Simulation summary

When TiZnRhGa (I-4m2) is calculated with SOGGA, the volume is 14 Å³ per atom. We ran PBEsol on KAuSe2O8 (P-1) and found that its volume is 19 Å³ per atom. When Nb4Pt5Ge5 (I-4) is calculated with r2SCAN, the volume is 19 Å³ per atom. We ran r²SCAN+U on Tl3CaNi2F9 (P-3m1) and found that its volume is 15 Å³ per atom. We ran r2SCAN on CdZnSn2Sb4 (I-4) and found that its volume is 33 Å³ per atom. When ThGeTe (I4/mmm) is calculated with r2SCAN, the volume is 27 Å³ per atom. We ran r2SCAN on BaSn2 (P63/mmc) and found that its volume is 36 Å³ per atom. When BaSn2 (P-3m1) is measured, the volume is 34.65 Å³/atom (293 K, diffraction). When BaAl4S7 (Pmn2_1) is calculated with HSE06, the volume is 23 Å³ per atom. Experimentally, it has a volume of 22.61 Å³/atom (293 K, diffraction). We ran r2SCAN on Sc3Zr3PdTe2 (P-62m) and found that its volume is 22 Å³ per atom. We ran r2SCAN on SrCaZn2Sn2 (P3m1) (remark: doubtful: it relaxed to a cell whose proportions differ from the given one's by over 8%) and found that its volume is 27 Å³ per atom. When Li2SrCaGa2N4 (P-1) is calculated with PBE0, the volume is 12 Å³ per atom. We ran r2SCAN on KRuS3 (R-3m) and found that its volume is 23 Å³ per atom.